First-principles data

## trigonal Zn₂Ba₂O₂SeTe in P3m1, no. 156
DFT (PBEsol) results
mean atomic volume: 23.7 A^3/atom

## orthorhombic ZrLuSi₂ in Amm2, no. 38
r2SCAN+D3(BJ) results
mean atomic volume: 18.3 A^3/atom

## triclinic C₁₁H₈FNO in P-1, no. 2
r2SCAN+rVV10 results
mean atomic volume: 9.3 A^3/atom
measured: volume = 10.22 Å³/atom (293 K, diffraction)

## rhombohedral BiNaTe₂ in R-3m, no. 166
r2SCAN+rVV10 results
mean atomic volume: 32.3 A^3/atom